Computed values

AlCo [#198] by DFT-PBE → density 5.89 g/cm³, energy above competing phases 168 meV/atom, cohesive energy 4.65 eV/atom, states at Fermi level 0.65 per eV per atom [experiment: AlCo (Pm-3m): density = 6.07 g/cm³ (pycnometric)]
AuCuNa$_{4}$As$_{2}$ [#51] by r2SCAN+rVV10 → net moment 0.00 μB per atom
Sc$_{2}$Co$_{3}$F$_{15}$ [#10] by r2SCAN+U → lead of parallel spins with both orders on one structure -108.0 meV per magnetic atom, change of the lead of parallel spins for each 1% more volume 1.98 meV per magnetic atom, excess volume of parallel spins over the opposed order 0.46 %, size of the moments with parallel spins over that in the opposed order 1.01
Ca2ErCu3 [P3m1] by DFT-r2SCAN (remark: 4f moments left out) → net moment 0.00 μB per atom
GaBPSb [#156] by PBEsol on HSE06 bands+SOC → electron mobility at 300 K (mean over directions) 169.3 cm²/(V s), electron mobility at 300 K (in the basal plane) 177.1 cm²/(V s), electron mobility at 300 K (along c) 153.7 cm²/(V s), hole mobility at 300 K (mean over directions) 1829 cm²/(V s), hole mobility at 300 K (in the basal plane) 2381 cm²/(V s), hole mobility at 300 K (along c) 727.1 cm²/(V s)
β-BaZn2As2 [I4/mmm] by DFT-r2SCAN → highest vibration at Γ, without the longitudinal shift 214 cm⁻¹, lowest optical vibration 63 cm⁻¹, frequency of Ba in step with its own copies 58 cm⁻¹
MoNbSe$_{3}$Te [#156], $\mathrm{Nb_{i}}^{0}$ defect, 24-atom cell by r2SCAN+rVV10 (remark: doubtful: the average over energy may be far from the value at the Fermi level itself, and can even change the other way) → density of states within about 0.4 eV of the Fermi level 0.507 states/eV per atom
TcBe2 [Fd-3m] by PBEsol with the coupling to phonons → Sommerfeld coefficient γ 4.43 mJ/(mol K²)
CsBr [#221], on the lattice of CsCl by PET-OMAD-S (machine-learned potential) → bulk modulus 29 GPa [experiment: unstrained CsBr (cubic, Pm-3m): bulk modulus = 16 GPa (293 K, polycrystal average from single-crystal data)]
C54 TiSi$_{2}$, -1.5% uniaxial strain along [010] by DFT-PBE → volume 14.0 Å³ per atom [experiment: unstrained TiSi2 (Fddd): volume = 14.14 Å³/atom (diffraction)]
RbBiS2 [R-3m] by DFT-PBE → mean electron mass 0.25 electron masses
GaIn$_{3}$Sb$_{4}$ [#156], +3% biaxial strain in the (0001) plane by PET-MAD-S 1.6 (machine-learned potential) → energy relative to the unstrained cell 16.97 meV/atom, mean in-plane stress, positive in tension 2.590 GPa
PbS$_{2}$ [#136] by LAK (remark: doubtful: it includes the strain energy of another functional's geometry) → energy of formation 0.05 eV per atom
MnMg$_{2}$BN$_{3}$ [#123] by DFT-r2SCAN → calculated band gap 0.00 eV
CuLiO [#139] by DFT-HSE06 → calculated band gap 2.42 eV
GaAs, doped with 10^19.8 cm⁻³ Be, grown at 800 °C with anion share 0.55 by r2SCAN → log10 of the holes per cm³ 19.80, log10 of the solubility per cm³ 20.67, supersaturation -0.472 eV